Computed values

We ran r2SCAN meta-GGA on FeB-type HfSi in Pnma and found that its linear thermal expansion coefficient αa at room temperature is 8.3 10⁻⁶/K, its b-axis CTE at room temperature is 7.7 10⁻⁶/K and its c-axis CTE at room temperature is 6.3 10⁻⁶/K.
We ran r2SCAN+rVV10 on AgBi2SbS6 in R3 and found that its elastic shear modulus is 13.0 GPa, its Young modulus is 35.6 GPa, its Poisson's ratio (μ) is 0.37, its density is 5.77 g/cc, its bulk modulus is 40.2 GPa and its universal anisotropy index A^U is 1.4.
When CaPt3O6 in Cmmm is calculated with r2SCAN meta-GGA, the RMS atomic displacement (Ca, a axis, 298 K) is 0.093 Å, the rms vibrational amplitude of Ca in the b direction at 298 K is 0.072 Å, the rms vibrational amplitude of calcium in the c direction at 298 K is 0.068 Å, the RMS atomic displacement (Pt, a axis, 298 K) is 0.049 Å, the rms vibrational amplitude of Pt in the b direction at 298 K is 0.051 Å and the rms vibrational amplitude of platinum in the c direction at 298 K is 0.054 Å.
When amorphous 57.8HfO2-35.3SiO2-7Al2O3 (mol%) is calculated with r2SCAN+rVV10 (remark: a learned potential made the glass), the density is 5.97 g/cc.
When Hf5N4 in R-3m is calculated with r2SCAN meta-GGA, the ρλ product along the least favorable axis is 15.9 ×10⁻¹⁶ Ω m².
When Mg8Mn3O11 in R-3m (at 300 K) is calculated with r2SCAN+U, the phonon frequency below which 50% of the heat is carried is 159 cm⁻¹ and the phonon frequency below which 90% of the heat is carried is 353 cm⁻¹.
We ran PET-OMat-S (machine-learned potential) on IrKSe2 in R3m and found that its lowest ω_opt(Γ) (< 0 if imaginary) is 90.91 cm⁻¹, its directionally averaged lattice thermal conductivity κL at room temperature is 6.114 W m-1 K-1, its lattice thermal conductivity κ⊥ (normal to c) at room temperature is 8.495 W m-1 K-1, its c-axis lattice thermal conductivity at room temperature is 1.354 W m-1 K-1 and its average lattice thermal conductivity of the isotopically pure crystal at room temperature is 6.199 W m-1 K-1.
When PtNiCa2P2 in Pmc21 is calculated with r2SCAN meta-GGA, the Re εr at 633 nm wavelength is 5.5 and the imaginary part of the dielectric function at 633 nm is 19.
When the point defect V_O in BaSn2O4H2 in P21/m (Wyckoff 4f, x = 0.15, y = 0.5, z = 0.72) is calculated with HSE06 hybrid DFT (remark: further charges may be stable), the E(+2/+1) - E_VBM is 0.63 eV, the E_CBM - E(+2/+1) is 2.03 eV, the E(+1/0) - E_VBM is 1.18 eV and the E_CBM - E(+1/0) is 1.47 eV.
We ran r2SCAN meta-GGA on Zr2AgF11 in Ibam and found that its mean atoms-in-molecules (AIM) charge on Ag is 1.64 e, its mean atoms-in-molecules (AIM) charge on Zr is 2.88 e and its mean atoms-in-molecules (AIM) charge on F is -0.67 e.
When B-type Sc2O3 in C2/m (-0.75% uniaxial strain along [001]) is calculated with r2SCAN meta-GGA, the lowest ω_opt(Γ) (< 0 if imaginary) is 121.6 cm⁻¹, the mean electronic dielectric constant ε∞ is 4.628 and the n∞ (orientational average) is 2.151. In experiments on unstrained Sc2O3 (Ia-3), the electronic permittivity is 4 (from n squared). In experiments on unstrained Sc2O3 (phase not stated), the refractive index is 1.994 (at 589 nm, only one index listed).
We ran r2SCAN meta-GGA on Al2Pt2La in P4/nmm and found that its formation energy from the elements is -1.20 eV per atom.
When TiTe2S in P21/m is calculated with r2SCAN+D3(BJ), the average volume per atom is 23.8 Å3/atom.
When PtIr2Hf in P4/mmm is calculated with r2SCAN meta-GGA, the ωp is 5.46 eV, the square root of the mean-square Fermi velocity is 6.63 ×10⁵ m/s, the ρ0λ product is 11.5 ×10⁻¹⁶ Ω m², the lowest free-carrier plasma energy is 5.05 eV, the highest plasma frequency ωp in any direction is 5.65 eV and the ρ0λ along the best axis is 10.7 ×10⁻¹⁶ Ω m².
When FeNaCs2F6 in Fm-3m is calculated with r2SCAN+SOC, the magneto-crystalline anisotropy energy density K_MCA is -0.027 MJ/m³ and the magnetic anisotropy energy (MAE) is -0.028 meV per magnetic atom.
We ran r2SCAN meta-GGA on Cu9Mn3Pr2P7 in P-6 and found that its average volume per atom is 14.6 Å3/atom. In the lab, it shows a volume of 14.78 Å³/atom (173 K, diffraction).